C16H12CdCl2N4O2 (#15) | r²SCAN+rVV10 | shear modulus G 7.2 GPa | Young's modulus of elasticity 18.7 GPa | Poisson's ratio 0.29 | density 2.01 g/cm³ | bulk modulus 13.6 GPa | AU 2.7
Ca2WO5 (#14) | r2SCAN | shear modulus G 62.7 GPa | Young's modulus of elasticity 161 GPa | Poisson's ratio 0.28 | density 5.56 g/cm³ | bulk modulus 122 GPa | AU 0.65
brownmillerite Sr2MnAlO5 | r²SCAN+U | shear modulus G 63.9 GPa | Young's modulus of elasticity 165 GPa | Poisson's ratio 0.29 | density 4.75 g/cm³ | bulk modulus 129 GPa | AU 0.40
TbLu3Br6 (P2/m) | r²SCAN+rVV10 | shear modulus G 16 GPa | Young's modulus of elasticity 39 GPa
CeCrN2 (#62) | r2SCAN | shear modulus G 114 GPa | Young's modulus of elasticity 285 GPa
Sc2Cu2Zn (#127) | r2SCAN | shear modulus G 33.2 GPa | Young's modulus of elasticity 89.1 GPa | Poisson's ratio 0.34 | density 5.58 g/cm³ | bulk modulus 93.2 GPa | AU 0.14
MnTaWO6 (P42nm) | r²SCAN+U | shear modulus G 87.7 GPa | Young's modulus of elasticity 229 GPa | Poisson's ratio 0.31 | density 8.16 g/cm³ | bulk modulus 195 GPa | AU 0.98
Fe13Ir3 (#123) | r2SCAN | shear modulus G 93 GPa | Young's modulus of elasticity 243 GPa
Mn3FeSi4 (#146) | r2SCAN | shear modulus G 113 GPa | Young's modulus of elasticity 282 GPa
wurtzite ZnTe (P63mc) | r2SCAN | shear modulus G 25 GPa | Young's modulus of elasticity 64 GPa; vs observed: ZnTe (F-43m): shear modulus 23.4 GPa, Young's modulus 61.1 GPa
C9H15NO2 (P1) | r²SCAN+rVV10 | shear modulus G 4.7 GPa | Young's modulus of elasticity 12.4 GPa | Poisson's ratio 0.33 | density 1.27 g/cm³ | bulk modulus 11.5 GPa | AU 3.3
C5H12O4 (I-4) | r²SCAN+rVV10 | shear modulus G 8.9 GPa | Young's modulus of elasticity 23.9 GPa | Poisson's ratio 0.34 | density 1.50 g/cm³ | bulk modulus 20.8 GPa | AU 2.4
Pd6Cu5In (Cmmm) | r2SCAN | shear modulus G 52.3 GPa | Young's modulus of elasticity 142 GPa | Poisson's ratio 0.36 | density 10.7 g/cm³ | bulk modulus 167 GPa | AU 3.5
Ag3In2SbSe6 (P-3m1) | r2SCAN | shear modulus G 21.1 GPa | Young's modulus of elasticity 57.0 GPa | Poisson's ratio 0.35 | density 6.94 g/cm³ | bulk modulus 62.0 GPa | AU 1.0
TaW7 (#166) | r2SCAN | shear modulus G 145 GPa | Young's modulus of elasticity 377 GPa | Poisson's ratio 0.30 | density 18.9 g/cm³ | bulk modulus 307 GPa | AU 0.05
La2(CN2)NCl (#65) | r2SCAN | shear modulus G 26.4 GPa | Young's modulus of elasticity 71.0 GPa | Poisson's ratio 0.35 | density 4.77 g/cm³ | bulk modulus 77.0 GPa | AU 1.0
BaCo2N2 (#164) | r2SCAN | shear modulus G 62 GPa | Young's modulus of elasticity 157 GPa
NdThCo4 (#160) | r2SCAN | shear modulus G 29 GPa | Young's modulus of elasticity 78 GPa
Rh2O3(II)-type indium oxide | r2SCAN | shear modulus G 75.0 GPa | Young's modulus of elasticity 198 GPa | Poisson's ratio 0.32 | density 7.47 g/cm³ | bulk modulus 183 GPa | AU 0.08; vs observed: In2O3 (D5_3, Ia-3): density 7.179 g/cm³; In2O3 (cubic, Ia-3): bulk modulus 178.9 GPa; In2O3 (phase not stated): Young's modulus 160.03 GPa (film, 298 K, crystallised by plasma bombardment at -800 V bias, on glass, 30 nm indentation depth, nanoindentation)
WNi2Rh6 (#12) | r2SCAN | shear modulus G 132 GPa | Young's modulus of elasticity 341 GPa | Poisson's ratio 0.29 | density 12.8 g/cm³ | bulk modulus 270 GPa | AU 0.58
Ti6Ge5 (#72) | r2SCAN | shear modulus G 92.8 GPa | Young's modulus of elasticity 228 GPa | Poisson's ratio 0.23 | density 6.19 g/cm³ | bulk modulus 138 GPa | AU 0.05
NiGeO3 (#148) | r²SCAN+U | shear modulus G 106 GPa | Young's modulus of elasticity 273 GPa | Poisson's ratio 0.29 | density 6.18 g/cm³ | bulk modulus 214 GPa | AU 0.23
CuNiCo4Se8 (#216) | r2SCAN | shear modulus G 39.7 GPa | Young's modulus of elasticity 106 GPa | Poisson's ratio 0.33 | density 6.79 g/cm³ | bulk modulus 105 GPa | AU 0.01
La2Rh4SnAs3 (#115) | r2SCAN | shear modulus G 38.8 GPa | Young's modulus of elasticity 106 GPa | Poisson's ratio 0.37 | density 8.90 g/cm³ | bulk modulus 135 GPa | AU 1.4
Ni4CuSi (C2/m) | r2SCAN | shear modulus G 67.6 GPa | Young's modulus of elasticity 183 GPa | Poisson's ratio 0.36 | density 8.49 g/cm³ | bulk modulus 211 GPa | AU 4.2
BiCuO3 (#161) | r²SCAN+U | shear modulus G 61 GPa | Young's modulus of elasticity 157 GPa
Sc4InSiC2 (#187) | r2SCAN | shear modulus G 65.3 GPa | Young's modulus of elasticity 160 GPa | Poisson's ratio 0.23 | density 4.12 g/cm³ | bulk modulus 98.7 GPa | AU 0.19
DyAu3Al7 (#167) | r2SCAN | shear modulus G 70.1 GPa | Young's modulus of elasticity 175 GPa | Poisson's ratio 0.25 | density 7.99 g/cm³ | bulk modulus 114 GPa | AU 0.22
MgRh6Ge4 (#187) | r2SCAN | shear modulus G 66.5 GPa | Young's modulus of elasticity 179 GPa | Poisson's ratio 0.34 | density 9.35 g/cm³ | bulk modulus 190 GPa | AU 0.28
RaPb2P2 (#166) | r²SCAN+rVV10 | shear modulus G 23.4 GPa | Young's modulus of elasticity 58.1 GPa | Poisson's ratio 0.24 | density 7.55 g/cm³ | bulk modulus 35.9 GPa | AU 1.7
YScNbN3 (#156) | r2SCAN | shear modulus G 158 GPa | Young's modulus of elasticity 386 GPa
Hf5Si3 (#62) | r2SCAN | shear modulus G 87 GPa | Young's modulus of elasticity 218 GPa